First-principles data

Calculations on Ca2AuGe [P2_1/m, no. 11] with r2SCAN meta-GGA yield an interband part of Im ε(ω) at a photon energy of 3 eV of 8.6 and an interband part of Im ε(ω) at a photon energy of 5 eV of 5.3. Calculations on Ba5As2O2 [Ima2] with r²SCAN+rVV10 yield a shear modulus μ of 17.2 GPa, an elastic modulus of 45.5 GPa, a ν of 0.32, a mass density of 5.05 g/cm³, an incompressibility K of 43.0 GPa and an elastic anisotropy index Aᵁ of 0.24. With DFT (PBEsol), we obtain for SrCr2O5 [P2_1/m, no. 11] a formation energy per atom of -2.20 eV atom⁻¹. With r²SCAN+rVV10, we obtain for RbBrCl [I4/mmm] a magnitude of the Br quadrupole coupling constant of 658 MHz, a frequency of the uppermost Br NQR line of 329 MHz, a V_zz at the Cl nucleus of 8.37 ×10²¹ V/m², a η_Q(Cl) of 0.00, a magnitude of the Cl quadrupole coupling constant of 16.5 MHz and a frequency of the uppermost Cl NQR line of 8.27 MHz. As measured, Ag2GeS3 (Cmc21) has a smallest direct gap of 2.13 eV (powder, UV-vis diffuse reflectance) and an optical gap of 2.04 eV (extrapolated as for an indirect gap, at an unstated temperature, by diffuse reflectance, on a polycrystalline sample). With HSE06 hybrid DFT, we obtain for Ag2GeS3 [Cmc21] a calculated direct band gap of 1.83 eV and a calculated E_g^SOC of 1.64 eV. With r2SCAN meta-GGA, we obtain for Hf2CoIr2CuGa2 [P-4m2] a magnetic moment of 0.00 Bohr magnetons per atom. With r²SCAN+rVV10, we obtain for Tl3SeI [P6_3/mmc, no. 194] a formation energy per atom of -0.52 eV atom⁻¹. Calculations on tantala (Ta2O5) [Cm, no. 8] with r2SCAN meta-GGA yield a single-crystal elastic constant C11 of 298 GPa, a single-crystal elastic constant C12 of 105 GPa, a single-crystal elastic constant C13 of 82.1 GPa, a single-crystal elastic constant C22 of 253 GPa, a single-crystal elastic constant C23 of 66.6 GPa and a single-crystal elastic constant C33 of 290 GPa. Experimentally, Xe (fcc, Fm-3m) at ambient pressure has a band gap of 9.3 eV. With HSE06+D3, we obtain for xenon (Xe) [P6_3/mmc, no. 194] (at 3 GPa) a calculated minimum direct band gap of 7.612 eV. Measurements on Ge (cubic, Fd-3m) find a density of 5.323 g/cm³ (298 K). Calculations on germanium (Ge) [I4/mmm, no. 139] with r2SCAN meta-GGA yield a mass density of 4.987 g/cm³, a ⟨d_NN⟩ of 2.446 Å, a length of lattice vector a of 6.945 Å, a unit cell dimension c of 4.011 Å and an average Ge-site bond length (4 nearest neighbors) of 2.464 Å. With HSE06 hybrid DFT, we obtain for Ba2SiSe3S [P2_1, no. 4] a calculated direct band gap of 3.59 eV. With r2SCAN meta-GGA, we obtain for a dilute Cu solute in W3Co2C [P4132] a solution energy of Cu relative to its pure element of -0.05 eV, a ΔH_sol(Cu) at saturation of -0.05 eV, a lattice volume change per dissolved copper atom of 1.0 Å^3 and an excess of the dissolution enthalpy at saturation over its element-referenced value of 0.00 eV. With r2SCAN meta-GGA, we obtain for Sr2LaPtO6 [Fm-3m, no. 225] a calculated band gap of 0.00 eV. Calculations on SrCaPdGa [Amm2, no. 38] with r2SCAN meta-GGA yield an unscreened Drude plasma frequency ħω_p of 4.11 eV, a lowest of the three principal unscreened plasma energies of 2.40 eV, a lowest plasmon energy of 7.10 eV, a plasmonic figure of merit −ε′/ε″ at 633 nm of 0.65, a percentage of solar radiation absorbed by an opaque slab of 38 % and a luminous transmittance of a 10 nm thick film of 38 %. With r²SCAN+rVV10 with HSE06 band edges, we obtain for Pm-3m SrTiO3(100) on Pbam Bi2Al4O9(001), fit 2 a VBO (SrTiO3 relative to Bi2Al4O9) of -0.0903 eV and a CBO (SrTiO3 relative to Bi2Al4O9) of -0.614 eV. Calculations on Sr2Zr3O8 [C2/m] (at 4 GPa) with r²SCAN+D3(BJ)-ATM yield a volume per atom of 14.8 Å^3/atom. Calculations on a H_i center in Rb2CuTaSe4 [Fddd, no. 70] with HSE06 hybrid DFT yield a (+/-) transition level above the valence band of 1.50 eV and a (+/-) transition level below the conduction band of 1.41 eV. With DFT (PBEsol), we obtain for the (1 0 0) surface of Ba2TeH2 [I4/mmm, no. 139] (13.0 Å thick) a surface IP of 2.35 eV. With r²SCAN+rVV10 with HSE06 band edges, we obtain for F-43m TaRuSb(110) on Fmmm Rb2P3(111) a VBO (TaRuSb relative to Rb2P3) of 0.71 eV and a CBO (TaRuSb relative to Rb2P3) of 0.60 eV. With r2SCAN meta-GGA, we obtain for Ta2IrSi2 [C2/m] a Ta 5d partial density of states at the Fermi level per eV per Ta atom of 0.47, an Ir 5d partial density of states at the Fermi level per eV per Ir atom of 0.28 and a Si 3p partial density of states at the Fermi level per eV per Si atom of 0.064. With r2SCAN meta-GGA, we obtain for Sc4SiSeS2 [P2/m, no. 10] an interband part of Im ε(ω) at a photon energy of 0.5 eV of 13, an interband part of Im ε(ω) at a photon energy of 0.75 eV of 12, an interband part of Im ε(ω) at a photon energy of 1 eV of 7.5, an interband part of Im ε(ω) at a photon energy of 1.25 eV of 7.4, an interband part of Im ε(ω) at a photon energy of 1.5 eV of 7.1 and an interband part of Im ε(ω) at a photon energy of 2 eV of 9.7. With r2SCAN meta-GGA, we obtain for a dilute Hf solute in NbAs [I41md] (remark: it replaces Nb; with a chemical potential of -1.35 eV for the replaced atom) a ΔH_sol (elemental solute reference) of -1.75 eV. Calculations on bismuth telluroiodide (BiTeI) [P-3m1, no. 164] with rev-vdW-DF2 yield a sliding barrier ΔE_slide (larger value if there are two inequivalent gaps) of 3.22 meV/Å^2. Calculations on LaLuCu2O2Se2 [P4mm, no. 99] with HSE06 hybrid DFT yield a minimum optical phonon frequency ω_min at the Γ point (imaginary modes negative) of 47.45 cm^-1.